DFT results

- AgGaTe2 [I-42d]: PET-OMAD-S (machine-learned potential) lowest zone-center optical phonon frequency (negative if imaginary) 31.77 1/cm, average linear CTE at 300 K 8.897 ppm/K, Grüneisen parameter at 300 K 0.918, constant-pressure heat capacity at 300 K 97.32 J/(mol K), S_298.15 177.92 J/(mol K) [measured: linear thermal expansion coefficient 4.2 10⁻⁶/K, standard entropy 186.8 J/(mol K) (298 K, EMF)]
- chalcopyrite GaP₀.₅As₀.₅ [I4̄2d]: PET-OMAD-S (machine-learned potential) lowest zone-center optical phonon frequency (negative if imaginary) 77.35 1/cm, average linear CTE at 300 K 3.939 ppm/K, Grüneisen parameter at 300 K 0.475, constant-pressure heat capacity at 300 K 45.36 J/(mol K), S_298.15 60.94 J/(mol K) [measured: GaP0.5As0.5 (alloy, F-43m): linear thermal expansion coefficient 5.91 10⁻⁶/K (lattice constant measurements)]
- O3-CoNaO₂ [R3̄m]: DFT-LDA lowest zone-center optical phonon frequency (negative if imaginary) 211.2 1/cm, average linear CTE at 300 K 9.256 ppm/K, linear thermal expansion coefficient perpendicular to the c axis at 300 K 6.173 ppm/K, linear expansion coefficient α_∥c at 300 K 15.42 ppm/K, Grüneisen parameter at 300 K 1.363, constant-pressure heat capacity at 300 K 73.68 J/(mol K) [measured: linear thermal expansion coefficient 9.8 10⁻⁶/K (O3-type layered, powder, in the basal plane, 300 K, temperature-dependent synchrotron XRD), linear thermal expansion coefficient 17.1 10⁻⁶/K (O3-type layered, powder, along c, 300 K, temperature-dependent synchrotron XRD)]
- Al₃As₂Sb [I4̄m2]: PET-OMAD-S (machine-learned potential) lowest zone-center optical phonon frequency (negative if imaginary) 69.18 1/cm, average linear CTE at 300 K 3.269 ppm/K, Grüneisen parameter at 300 K 0.394, constant-pressure heat capacity at 300 K 134.64 J/(mol K), S_298.15 180.24 J/(mol K)